r2SCAN+rVV10 predicts that La3Te4 in I-43d has a pressure derivative of the highest mode frequency of 4.6 cm-1/GPa, a mode gamma of the highest-energy phonon of 2.00, a minimum mode Grüneisen parameter γ_min (ω ≥ 50 cm-1) of 0.9 and an incompressibility of 56 GPa. Experimentally, it has a bulk modulus of 50 GPa (experimental value quoted in Table 1).